{"compound": "Li4NiWO6", "space_group": "#5", "method": "PBE", "net magnetic moment μ [μB per atom]": 0.17}
{"compound": "ScNi", "space_group": "#63", "method": "LDA", "average volume per atom [Å3/atom]": 15.3, "measured": "ScNi (Pm-3m): volume 15.94 Å³/atom (diffraction)"}